DFT results

- rock-salt zirconium monoarsenide: r²SCAN average volume per atom 20.3 Å³/atom; vs measured: ZrAs (P63/mmc): volume 20.16 Å³/atom (diffraction)